Computed values

Calculations on Mg2InVO6 (space group R3) with r²SCAN yield a maximum polar LO phonon wavenumber of 772 cm-1.
Calculations on half-Heusler titanium nickel stannide (space group F-43m) with HSE06 yield a Debye temperature of 417 K. Experiment gives TiNiSn (F-43m) a Debye temperature of 417 K (calorimetric, low-temperature specific heat).
With r2SCAN+rVV10, we obtain for Na2Bi4O7 (space group P-1) a net magnetization of 0.00 Bohr magnetons per atom.
Calculations on LaPtGa6 (space group P4/mmm) with r²SCAN yield a plasma energy of 4.68 eV, a square root of the mean-square Fermi velocity of 7.61 ×10⁵ m/s, a ρ·λ of 18.1 ×10⁻¹⁶ Ω m², a smallest intraband plasma frequency of 3.64 eV, a Drude plasma energy (maximum over directions) of 5.13 eV and a figure of merit ρλ along the optimal transport axis of 15.5 ×10⁻¹⁶ Ω m².
With r2SCAN+rVV10, we obtain for a configurationally random alloy of Mo0.381Zr0.619S2 (space group P-3m1) a cell volume per atom of 21.2 Å³/atom.
Calculations on F substituting for O (3-fold site) in SrMgS2O8 (space group R-3) (1 in 24) with r2SCAN+D3(BJ)-ATM yield a calculated largest energy gap near the Fermi level of 3.507 eV and a calculated energy of the lowest unoccupied state relative to the highest occupied state of 1.773 eV.
Calculations on ScSb3Te6 (space group R-3m) (at 300 K) with r2SCAN+rVV10 yield a median free path ℓ of the phonons that carry heat of 35 nm, a median speed of heat-carrying phonons of 1.6 km/s and a median phonon lifetime (heat-carrying modes) of 23 ps.
Calculations on Zn2Ni11O13 (space group Immm) with r2SCAN+U yield a net magnetization of 0.00 Bohr magnetons per atom.
With r²SCAN, we obtain for MgZnSeS (space group P3m1) a √⟨u²⟩ per Cartesian component for Mg at 0 K of 0.060 angstrom, a √⟨u²⟩ per Cartesian component for Zn at 0 K of 0.049 angstrom, a √⟨u²⟩ per Cartesian component for Se at 0 K of 0.043 angstrom and a √⟨u²⟩ per Cartesian component for S at 0 K of 0.053 angstrom.
Calculations on TlCuNpSe3 (space group Cmcm) with r2SCAN+rVV10 yield a ΔE_hull of 0.0 meV/atom, a cohesive energy per atom of 4.30 eV/atom, a crystallographic density D_x of 8.00 g cm⁻³ and a SOC-corrected formation energy of -1.019 eV/atom.
With r²SCAN, we obtain for FeSi-type RuSi (space group P213) a Ru–Si nearest-neighbor distance of 2.38 angstrom.
With r²SCAN, we obtain for VIrAl2 (space group P4/mmm) a DOS(E_F) of 0.62 per eV per atom.
With r²SCAN, we obtain for CaZnSn (space group Pnma) a formation energy of -0.57 eV/atom.
Calculations on MnIn2SbO8 (space group Cmmm) with r2SCAN+U yield a stiffness matrix element C44 of 47.2 GPa, a stiffness matrix element C55 of 111 GPa and a stiffness matrix element C66 of 27.6 GPa.
With LDA, we obtain for Ba3CuN2O (space group P4/mmm) a formation energy of -1.43 eV/atom.
With r2SCAN and r2SCAN+rVV10, we obtain for WMo2Se2S4 (space group P3m1) (remark: signs depend on the cell's orientation) an ionic contribution to the electro-optic coefficient r33 of 0.04 pm/V, an ionic contribution to the electro-optic coefficient r51 of -0.04 pm/V, an ionic contribution to the electro-optic coefficient r13 of -0.01 pm/V and an ionic contribution to the electro-optic coefficient r22 of 0.02 pm/V.
With r²SCAN, we obtain for Hf2GeAs (space group P4/mmm) an As 4s electron count per atom (filled states) of 1.5, a band center ε_4s − E_F of occupied As states of -12.31 eV, an As 4p electron count per atom (filled states) of 3.8 and a band center ε_4p − E_F of occupied As states of -4.29 eV.
With r2SCAN+rVV10 shifted to the HSE06 gap, we obtain for Cs2Pt3S4 (space group Fmmm) a direct absorption onset at α = 1 μm⁻¹ of 2.77 eV, a calculated onset–gap separation (E_onset − E_gap) of 0.16 eV, a direct absorption onset at α = 10 μm⁻¹ of 3.08 eV, a direct absorption coefficient at 589 nm of 0.00 per μm and a limiting efficiency of a 0.5-micrometre-thick solar cell based on the direct absorption spectrum of 6.9 %.
Calculations on Na2Pb(BO3)2 (space group R-3) with r²SCAN yield a Pb 6s electron count per atom (filled states) of 0.9, a VBM-referenced center of mass of the occupied Pb 6s partial DOS of -7.48 eV, a Pb 6p electron count per atom (filled states) of 0.9, a VBM-referenced center of mass of the occupied Pb 6p partial DOS of -4.31 eV, a B 2p electron count per atom (filled states) of 1.0 and a VBM-referenced center of mass of the occupied B 2p partial DOS of -4.07 eV.
Calculations on Ba3InBi3 (space group Pnma) with r2SCAN+rVV10 yield a V_zz at the In nucleus of -3.04 ×10²¹ V/m², a η_Q(In) of 0.84, an In quadrupolar coupling constant C_Q (absolute value) of 56.7 MHz and a frequency of the uppermost In NQR line of 8.89 MHz.
Calculations on Pa2Pd2Sn (space group Cmmm) with r²SCAN yield a net magnetization of 0.00 Bohr magnetons per atom.
With r2SCAN+rVV10, we obtain for R3c BiAlO3(11-20) on P-4m2 CdZnTe2(100) [zincblende (110)], fit 2 a work of separation W_sep of 0.573 J/m² and a shortest film–substrate distance of 1.92 angstrom.
Calculations on Y2GeNbN5 (space group Cmc21) with r²SCAN yield a ΔE_hull of 4 meV/atom, a cohesive energy per atom of 5.98 eV/atom and a crystallographic density D_x of 6.31 g cm⁻³.
With r2SCAN+rVV10 with HSE06 band edges, we obtain for a ZrPtGe(100) contact to SiO2(001) (P41212) (remark: this method failed a lab check: a barrier's change between two metals on one substrate) a barrier height Φ_Bn of 2.70 eV and a barrier height Φ_Bp of 4.86 eV.